Calculated properties

DFT-r2SCAN predicts that tetragonal As₂NbNi₇ in I4/mmm, No. 139 has a plasma frequency ωp of 2.76 eV, a Fermi velocity vF (rms) of 3.00 ×10⁵ m/s, a bulk resistivity × electron mean free path of 23.2 ×10⁻¹⁶ Ω m², a minimum unscreened plasma frequency of 1.87 eV, a maximum Drude plasma frequency of 3.10 eV and a ρ × λ (best axis) of 18.0 ×10⁻¹⁶ Ω m². DFT-HSE06 predicts that ZnAl4Sb4S in R3m (+3.38% shear strain between [0001] and [1-100]) (remark: without LO-TO splitting) has a highest Γ-point phonon frequency of 440 cm^-1. DFT-r2SCAN predicts that cubic MgMnNb₆ in Pm-3, No. 200 has a bulk elastic modulus of 169 GPa. r²SCAN+rVV10 gives Ag2HgSeI2 in Cmc21 a formation energy per atom of -0.26 eV/atom. DFT-r2SCAN gives monoclinic AuBa₂Ga in P2₁/m, No. 11 an ε2^inter(0.5 eV) of 52, an ε2^inter(0.75 eV) of 37, an ε2^inter(1 eV) of 21, an ε2^inter(1.25 eV) of 19, an ε2^inter(1.5 eV) of 18 and an ε2^inter(2 eV) of 12. DFT-HSE06 gives Ba2CuO2Cl in R-3m a volume per atom of 25.1 Å³ per atom. In experiments on it, the volume is 24.99 Å³/atom (diffraction). r²SCAN+U predicts that monoclinic FeO₅S in C2/c, No. 15 has a Curie-Weiss temperature θCW of 6.9 K. DFT-r2SCAN predicts that monoclinic CdTe₃Zn₂ in Cc, No. 9 has a total magnetic moment per atom of 0.00 μB/atom. DFT-PBEsol gives tetragonal HfMgZn in P4/nmm, No. 129 a density of states N(E) averaged over approximately EF ± 0.2 eV of 0.598 states/eV per atom. r²SCAN+rVV10 predicts that Ba2GeAs2 in P21/c has an avg. on-site spring constant k of Ba of 65 N/m, an avg. on-site spring constant k of Ge of 148 N/m and an avg. on-site spring constant k of As of 90 N/m. r²SCAN+rVV10 predicts that L10 PdZn in P4/mmm, No. 123 has a bulk elastic modulus of 170 GPa. DFT-r2SCAN predicts that monoclinic Ba₇Sr₅ in C2/m, No. 12 has a volume per atom of 60.7 Å³ per atom. HSE06+SOC gives trigonal C₂Cs₂Pt in P-3m1, No. 164 an undoped conductivity σ along lattice vector a divided by scattering time τ at 900 K of 0.00024 ×10¹⁸ per Ω m s and a relaxation-time-normalized electrical conductivity of the undoped crystal parallel to the c axis at 900 K of 0.0042 ×10¹⁸ per Ω m s. HSE06+BSE gives SnH4 in C2/c (at 8 GPa) a refractive index at 589 nm including excitonic effects of 2.414. r²SCAN+SOC gives n-type conduction in tetragonal Al₂S₈Zn₅ in I-4m2, No. 119 a maximum PF/τ at room temperature of 4.3 ×10¹⁰ W/(m K² s), a maximum PF/τ at 600 K of 16 ×10¹⁰ W/(m K² s) and a maximum PF/τ at 900 K of 35 ×10¹⁰ W/(m K² s). r²SCAN+rVV10 gives Mg2Al2Te2Se3 in P-3m1 an E above hull of 3 meV per atom, a cohesive energy per atom of 3.73 eV/atom, a mass density of 4.22 g/cm^3 and a formation energy with SOC of -1.034 eV/atom. r²SCAN+rVV10 gives trigonal BaMg₂P₂ in P-3m1, No. 164 (T = 600 K) a third- to second-order force ratio F3/F2 in percent at classical thermal displacements of 25, a 100 × τ_4ph⁻¹/τ_total⁻¹ for heat-carrying modes of 8 and a Wigner coherence term as a percentage of total κL of 4. r²SCAN shifted to the HSE06 gap gives monoclinic AcCO in C2/m, No. 12 a nb(589 nm) of 1.97, a refractive index at 589 nm for light polarized at 29° to a of 1.98 and a refractive index (589 nm, 24° from c) of 2.15. r²SCAN+SOC predicts that monoclinic AgPd₄Pt₄Zn in C2/m, No. 12 (remark: doubtful: it includes the strain energy of another functional's geometry) has a formation energy per atom of -0.12 eV/atom. DFT-HSE06 gives monoclinic LaNb₃O₉ in C2/m, No. 12 (remark: without LO-TO splitting) a highest Γ-point phonon frequency of 971 cm^-1. DFT-r2SCAN predicts that orthorhombic HfMn₆Ta₅ in Cmmm, No. 65 has a partial DOS of Hf 5d states at EF per eV and Hf atom of 0.13, a partial DOS of Ta 5d states at EF per eV and Ta atom of 0.13 and a partial DOS of Mn 3d states at EF per eV and Mn atom of 0.46. r²SCAN+SOC gives holes in Ta2O5 in C2/m a thermopower S with 1e+18 carriers/cm³ at 900 K of 806 uV/K, a thermopower S with 1e+19 carriers/cm³ at 900 K of 607 uV/K, a thermopower S with 1e+20 carriers/cm³ at 900 K of 410 uV/K and a thermopower S with 1e+21 carriers/cm³ at 900 K of 219 uV/K. MEAM (force field) gives the (100) surface plane of monoclinic Co₇V₃ in C2/m, No. 12 (t_film = 12.4 Å) a specific surface energy of 2.34 J/m2. DFT-r2SCAN predicts that cubic CaCeH₆Re in F-43m, No. 216 has a highest ν_NQR(H) of 0.047 MHz.